Fm-3m NdN(100) on P-3m1 SrMg2As2(0001)
functional: r²SCAN+rVV10
work of separation: 1.38 J/m²
shortest distance across: 2.08 Å
interface dipole: -1.03 eV

NiAs-type CrSe (P6₃/mmc, #194), (10-11) surface, terminated by a half layer of Cr over Se
functional: DFT-r2SCAN
moment within spheres of topmost atoms (Cr): 3.74 μB

Pt₃C (P6₃22, #182)
functional: PET-OMat-S (machine-learned potential)
remark: without LO-TO splitting
top optical phonon: 483 cm-1

Cu₂RuGa (P4/mmm, #123)
functional: DFT-r2SCAN
site moments (Ru): 0.76 μB

cubic LuMg (100) on top of orthorhombic Sr₃GeO (010), lattice match 3
functional: r²SCAN+rVV10 with HSE06 band edges
remark: this method failed a lab check: a barrier's change between two metals on one substrate
electron barrier: 0.417 eV
hole barrier: 0.240 eV

Ti3VC2Si2 (P3m1)
functional: MACE-MPA-0 (machine-learned potential)
lowest optical phonon at the zone centre (negative if imaginary): 111.1 cm⁻¹

B2 CoAl (Pm-3m)
functional: MACE-MPA-0 (a learned potential that was trained on PBE), at its own relaxed structure and not DFT's
volume: 11.6 Å³/atom

RaSbO2I (Cmcm)
functional: r²SCAN+rVV10
electron mass (along c): 0.57 m_e
electron mass (along a): 0.82 m_e
electron mass (along b): 0.90 m_e

Ba3In2Ga4 (P3m1)
functional: DFT-r2SCAN
mean Bader charge (Ba): 1.26 e
mean Bader charge (In): -0.57 e
mean Bader charge (Ga): -0.66 e

Li₂MnS₃ (C2/m, #12)
functional: DFT-r2SCAN
volume: 15.8 Å³/atom

V2O2(AsO4) (P212121)
functional: r²SCAN+U shifted to the HSE06 gap
theoretical onset above band gap: 0.12 eV
onset of direct absorption at 10 per μm: 2.95 eV
direct absorption at 589 nm: 0.00 per μm
efficiency of an ideal solar cell 0.5 μm thick by direct absorption: 13.2 %

In₂Ta₃S₆ (R32, #155)
functional: DFT-r2SCAN
unscreened plasma energy of free electrons: 2.15 eV
least unscreened plasma energy over polarisations: 0.54 eV
lowest plasmon: 19.95 eV
sunlight absorbed by an opaque piece: 66 %
daylight through a 10 nm film: 51 %
width of hyperbolic range: 0.36 eV

Ru (R-3m, #166), (0001) surface, 10.7 Å film
functional: HISS
work function: 5.04 eV
experimental value: Ru (P63/mmc): work function 5.52 eV (single crystal, (0001) face, photoemission)

InN (F-43m, #216)
functional: r²SCAN with HSE06 band edges
p type limit above valence band: 0.08 eV
n type limit below conduction band: -3.11 eV

Ti₄Ni₃Zn₂ (C2/m, #12)
functional: DFT-r2SCAN
volume: 13.7 Å³/atom

TaTi3C2 (Pm), on the lattice of HfTi3C2
functional: DFT-PBEsol
density of states within about 0.2 eV of the Fermi level: 0.735 states/eV per atom
Drude plasma energy (mean over directions): 3.877 eV
resistivity times mean free path, ρλ (mean over directions): 11.05 10⁻¹⁶ Ω m²

K₂Sc₂As₂O (I4/mmm, #139)
functional: DFT-r2SCAN
volume: 23.0 Å³/atom

Sc₂O₂S (P-3m1, #164)
functional: DFT-PBEsol
lowest optical phonon at the zone centre (negative if imaginary): 193.7 cm⁻¹
mean electronic relative permittivity: 6.483
mean lattice thermal conductivity at 300 K: 15.77 W/(m K)
lattice thermal conductivity across the c axis at 300 K: 17.60 W/(m K)
lattice thermal conductivity along the c axis at 300 K: 12.11 W/(m K)
mean lattice thermal conductivity at 300 K with a single isotope of each element: 15.92 W/(m K)

Sc₆ZnP₂Se₃ (C2/m, #12)
functional: DFT-r2SCAN
electrons per atom (filled shells, Se 4p): 4.8
band centre from the Fermi level (filled shells, Se 4p): -4.59 eV

TlGaS (P31m)
functional: r²SCAN+rVV10
bulk modulus: 37 GPa

SrNi₆Cu₆ (Immm, #71)
functional: DFT-r2SCAN
electrons per atom (filled shells, Ni 3d): 9.0
band centre from the Fermi level (filled shells, Ni 3d): -1.59 eV
electrons per atom (filled shells, Cu 3d): 9.8
band centre from the Fermi level (filled shells, Cu 3d): -2.85 eV

C15 SrRh₂
functional: DFT-r2SCAN
mean on site force constant (Sr): 92 N/m
mean on site force constant (Rh): 92 N/m

MgHg₂Te₃ (Cc, #9)
functional: r²SCAN+rVV10
energy of formation: -0.44 eV/atom

NaV2O5 (Pmmn), on the r2SCAN+U structure
functional: r²SCAN+U with independent particles and HSE06's gap
electronic permittivity: 6.13
experimental value: electronic permittivity 7.7 (single crystal, along b, 300 K, oscillator fit to infrared reflectivity)

CsIrHBr₆ (P1, #1)
functional: DFT-HSE06
sizes of the largest moments within atomic spheres (Ir): 0.53 μB

V₃CrMn₄ (P4/mmm, #123)
functional: DFT-r2SCAN
energy of formation: -0.18 eV/atom

Cu₂InGaS₄ (I-4, #82)
functional: DFT-r2SCAN
bulk modulus: 79 GPa

NiPt8 (I4/mmm)
functional: DFT-r2SCAN
resistivity times mean free path along worst axis: 6.74 ×10⁻¹⁶ Ω m²
spin polarisation of current: 10 %

wurtzite BeO (P63mc), at 600 K
functional: DFT-r2SCAN
median free path (heat carriers): 31 nm
median speed (heat carriers): 6.5 km/s
median lifetime (heat carriers): 4.7 ps

BiFeIrO₆ (P-31c, #163), (0001) surface, terminated by a half layer of Fe over 3 O
functional: DFT-r2SCAN
moment within spheres of topmost atoms (Fe): 3.66 μB
moment within spheres of topmost atoms (Ir): 0.51 μB

Nb₂Ag (I4/mcm, #140)
functional: BEEF-vdW
energy of formation: 0.53 eV/atom

Sc₄ZrN₄ (I4/m, #87)
functional: DFT-r2SCAN
width of hyperbolic range: 0.00 eV
mean interband ε2 from 800 to 2500 nm: 17